First-principles data

Compound & Space group & Case & lab value & Functional & Remark & Result \\
\hline
orthorhombic La$_2$CoP & Amm2, orthorhombic & - & - & r2SCAN & - & stiffness matrix element C$_{44}$ 30.1 GPa; stiffness matrix element C$_{55}$ 29.4 GPa; stiffness matrix element C$_{66}$ 45.1 GPa \\
orthorhombic potassium beryllium phosphate & Pna2$_1$, orthorhombic & - & - & r2SCAN & - & Be NQCC (absolute value) 0.119 MHz; highest ν$_{NQR}$(Be) 0.061 MHz; principal EFG component V$_{zz}$ at the P site 0.49 ×10²¹ V/m²; η of the EFG at P 0.29 \\
La2Mo2O7 & I41/a & - & - & r2SCAN+U & - & total magnetic moment per atom 0.36 μB/atom \\
orthorhombic Ge$_8$SiC & Imm2, orthorhombic & under biaxial strain of -1.2% in the (001) plane & - & r2SCAN & - & min. optical phonon freq. at Γ (imag. as negative) 65.60 cm-1 \\
CsClO4 & P4/nmm & - & - & r2SCAN & - & theoretical band-gap energy 6.47 eV \\
hexagonal BaAu$_3$Cu$_2$ & P6/mmm, hexagonal & using the BaPt$_3$Cu$_2$ cell parameters & - & TM & - & DOS within ~0.2 eV of E$_F$ 0.381 states/eV per atom \\
amorphous Si2N2O & - & Cd on Si's site & - & HSE06 & this method missed its lab check in oxides; a learned potential made the glass & standard deviation over sites of the vertical charge transition level above the VBM, charge -1 to -2 0.73 eV \\
rhombohedral AgBS$_2$ & R3c, rhombohedral & - & - & HSE06 & - & theoretical E$_g$ (direct) 3.08 eV; theoretical fundamental gap including spin–orbit effects 3.00 eV \\
tetragonal SrHfPt$_2$ & P4/mmm, tetragonal & - & - & PBEsol & - & cell volume per atom 21.0 A^3/atom \\
tetragonal W$_5$Cu & P4/mmm, tetragonal & using the Nb$_5$Cu cell parameters & - & HSE06 & - & theoretical band-gap energy 0.00 eV \\
orthorhombic tantalum(V) nitride & - & - & - & r2SCAN+rVV10 & - & bulk modulus B 264 GPa \\
dehydroxylated pyrophyllite (Al2Si4O11) & P-1 & holes & - & r2SCAN with spin–orbit coupling & The holes are so heavy that they may hop rather than move in bands, which the calculation assumes & maximum S²σ/τ at 300 K 4.6 ×10¹⁰ W/(m K² s); maximum S²σ/τ at 600 K 3.8 ×10¹⁰ W/(m K² s); maximum S²σ/τ at 900 K 2.8 ×10¹⁰ W/(m K² s) \\
orthorhombic Sr$_2$Rh$_3$Sn$_4$ & Fmmm, orthorhombic & - & - & r2SCAN & - & ω$_p$ 3.48 eV; Fermi velocity v$_F$ (rms) 4.85 ×10⁵ m/s; ρλ 21.2 ×10⁻¹⁶ Ω m²; smallest intraband plasma frequency 2.84 eV; max. plasma freq. 4.26 eV; ρλ product along the best axis 15.0 ×10⁻¹⁶ Ω m² \\
KNaIn2I3Br & Pm & - & - & PET-OMAD-S (machine-learned potential) & - & shear sound speed (polycrystalline) 1.196 km s⁻¹; Debye temperature (elastic) 118.9 K \\
La3GaO6 & Cmc21 & (110) surface, ending in O over La, O and Ga, from the bulk band edges & - & r2SCAN & - & surface ionization potential (IP) 5.09 eV \\
rhombohedral Sb$_3$AsTe$_3$ & R$\bar{3}$m, rhombohedral & - & - & r2SCAN+rVV10 & - & total magnetic moment per atom 0.00 μB/atom \\
tetragonal PbZn$_6$In$_8$Se$_{20}$ & I$\bar{4}$, tetragonal & - & - & r2SCAN+rVV10 & - & bulk modulus B 39 GPa \\
monoclinic PtCu$_6$Zn$_2$ & C2/m, monoclinic & - & - & r2SCAN & - & Fermi-level density of states 0.27 per eV per atom \\
orthorhombic PdGaS$_3$ & Pnnm, orthorhombic & - & - & r2SCAN+rVV10 & - & cell volume per atom 20.5 A^3/atom \\
cubic niobium & Im$\bar{3}$m, cubic & +1.5% uniaxial deformation along [001] & unstrained Nb (Im-3m): volume 18.56 Å³/atom (diffraction) & vdW-DF2 & - & cell volume per atom 19.3 A^3/atom \\
BiRhRuO6 & P21/c & - & - & r2SCAN+rVV10 & - & cell volume per atom 11.6 A^3/atom \\
Hf3Mn3Ge2Si & P-62m & - & - & r2SCAN & - & minimum Mn–Si interatomic distance 2.47 Å; minimum Mn–Ge interatomic distance 2.60 Å; minimum Hf–Si interatomic distance 2.74 Å \\
NaLaCd2O4 & I4/mmm & - & - & r2SCAN shifted to the HSE06 gap & - & theoretical energy difference ΔE (absorption onset minus band gap) 1.01 eV; E$_{onset}$ (direct absorption, α = 10/μm) 3.83 eV; linear absorption coefficient (direct transitions, 589 nm) 0.095 per μm; theoretical maximum power conversion efficiency of a 0.5 μm thick solar cell from direct absorption 6.4 % \\
(1 0 0) tetragonal BaPd$_2$P$_2$ surface & P4/mmm, tetragonal & terminated by a half layer of PdP$_2$, with BaPd beneath & - & r2SCAN & - & surface energy per unit area 1.00 J/m^2 \\